Calculated properties

1. RbZn(HSeO3)2Cl (P2/c): r2SCAN+SOC VB spin splitting 0.00 meV, linear-in-k valence-band spin-splitting parameter 0.00 eV Å, energy separation of the spin-split conduction bands 0.00 meV, SOC-induced spin-splitting parameter α (conduction band) 0.00 eV Å
2. YMgCuP2 (P3m1): r2SCAN phonon free energy F_ph(50 K) 39 meV/atom, phonon free energy F_ph(100 K) 36 meV/atom, phonon free energy F_ph(200 K) 20 meV/atom, phonon free energy F_ph(298 K) -5 meV/atom, phonon free energy F_ph(600 K) -125 meV/atom, phonon free energy F_ph(1000 K) -342 meV/atom
3. MgO (No. 186): r2SCAN phonon free energy F_ph(50 K) 76 meV/atom, phonon free energy F_ph(100 K) 75 meV/atom, phonon free energy F_ph(200 K) 70 meV/atom, phonon free energy F_ph(298 K) 58 meV/atom, phonon free energy F_ph(600 K) -12 meV/atom, phonon free energy F_ph(1000 K) -159 meV/atom
4. Cd4SeTe3 (No. 6), (001)-plane biaxial strain: -0.5%: PBEsol calculated minimum direct band gap 0.420 eV
5. C5H4N4S (No. 72): r2SCAN+rVV10 shifted to the HSE06 gap static refractive index n(0) 1.96, ion-clamped dielectric constant 3.85, refractive index at 589 nm 2.08, static electronic birefringence 0.606, optical birefringence at 589 nm 0.753, V_d 9.5
6. Ba2ZnGa3Al4 (No. 115): r2SCAN 450 nm reflectance 61 %, 550 nm reflectance 58 %, 633 nm reflectance 56 %, 650 nm reflectance 56 %
7. Rh2VSn (I4/mmm): r2SCAN per cent change in a-axis length for a unit-cell volume change of 1 per cent 0.43, percentage lattice strain Δc/c at 1% volume dilatation 0.14
8. CoIr2 (Pnma): r2SCAN ΔE_f 0.1 eV per atom
9. Dy2MgGe2 (No. 127): r2SCAN DOS at E_F 0.26 per eV per atom
10. Ag2BeGeTe4 (I-4): HSE06+D3 ΔE_f -0.2 eV per atom
11. Li3Mn2CrO6 (No. 12): r2SCAN+U electron effective mass m_e* along the b direction 2.0 mₑ, m_e* (3° from [100]) 3.5 mₑ, electron effective mass at 3° from the normal to the ab plane 27 mₑ
12. NaMnGe2O6 (No. 15): r2SCAN+U K/G 1.95, v_l 5.85 km/s, v_t 3.23 km/s, average sound velocity 3.60 km/s, Debye temperature 473 K, lower limit of lattice thermal conductivity 1.3 W/(m K)
13. ZnZr6Sn (No. 187): PBEsol lowest ω_opt(Γ) (< 0 if imaginary) 79.68 1/cm
14. In2Ga2PAs3 (R3m), at 1 GPa: PBEsol calculated electronic band gap 0.0 eV
15. LuSeAt (No. 59): HSE06 calculated electronic band gap 2.7 eV
16. Ca2Cu7Ga (P-4m2): r2SCAN volume 16 A^3/atom
17. ThSiO4 (P21/c): r2SCAN shear elastic modulus 71.5 GPa, E 187 GPa, Poisson ratio 0.31, ρ_calc 7.21 g/cc, bulk modulus 163 GPa, A^U 0.44 [lab value: density 7.1 g/cm³ (huttonite (monazite group), natural mineral)]
18. Ba2RhTaO6 (P63/mmc), at 300 K: r2SCAN median free path ℓ of the phonons that carry heat 37 nm, κ-weighted median phonon speed 2.8 km/s, median heat-carrier lifetime 12 ps
19. orthorhombic LaGaO3(110) deposited on α-Cr2O3(01-12): r2SCAN+rVV10 interface separation energy 1.92 J/m2, closest atomic contact across the interface 1.95 Å, interface dipole -1.31 eV
20. NaVTcS3 (No. 2): r2SCAN avg. spin mag. moment per V (own + induced) 1.98 μB, avg. spin mag. moment per Tc (own + induced) 0.30 μB
21. Li2CaGeO4 (I-42m), Nd on Ca's site, in the growth that favours it most: r2SCAN with HSE06 band edges energy of defect formation with the Fermi level at the gap centre -0.41 eV
22. LaAuSb2 (No. 129): HSE06 calculated electronic band gap 0.0 eV [lab value: band gap 0 eV (a metal, no gap)]
23. CaSc2HfS6 (No. 146): r2SCAN elastic modulus c11 124 GPa, elastic modulus c12 64.1 GPa, elastic modulus c13 55.2 GPa, elastic modulus c33 119 GPa, elastic modulus c44 38.7 GPa, elastic modulus c14 -3.6 GPa
24. Ba7SrTi8O24 (I4mm): r2SCAN maximum clamped-ion Pockels coefficient 2.07 pm/V
25. YGaS3 (No. 40), Ni incorporated on the Ga sublattice (NiGa): r2SCAN+rVV10 with HSE06 band edges emission bandwidth at 300 K for electron capture by a center of charge 0 0.41 eV
26. AcScIrO6 (No. 149): r2SCAN energy above the hull (EAH) 9 meV/atom, cohesive energy of the solid 5.99 eV per atom, ρ_calc 7.10 g/cc, ΔH_f (incl. SOC) -2.471 eV per atom
27. ZnSiAs2 (No. 33): HSE06 calculated minimum direct energy gap 1.87 eV, calculated band gap including spin-orbit coupling 1.61 eV [lab value: ZnSiAs2 (chalcopyrite, I-42d): smallest direct gap 2.13 eV (300 K, A transition, pseudodirect material), band gap 1.74 eV (300 K)]
28. TaNi4CuZn2Al2 (No. 166): r2SCAN net magnetization 0.0 μB per atom
29. MnTiO4 (P21/c): r2SCAN+U Mn–O nearest-neighbor distance 1.88 Å, Ti–O nearest-neighbor distance 1.93 Å
30. Tl3Cu2CdF9 (No. 164): r2SCAN density of states at the Fermi energy including spin-orbit interaction 0.12 per eV per atom
31. ScIr3B4 (P63/m), (0001) surface, ending in half a plane of B over ScIr3B3: r2SCAN isotropic part of the surface stress tensor (positive for tension) 3.0 N/m
32. Zn2Si2As3P (No. 5), for T = 300 K: r2SCAN cubic-to-harmonic force ratio in percent at classical thermal displacements 17, percent of heat-carrying phonon scattering due to four-phonon processes 7, percentage of lattice thermal conductivity from wave-like tunnelling 0.00